Simulation summary

Crystal; Space group; observed; Theory; Volume [Å³ per atom]
rock-salt CdS; Fm-3m; CdS (F-43m): volume 24.81 Å³/atom (diffraction); r2SCAN; 20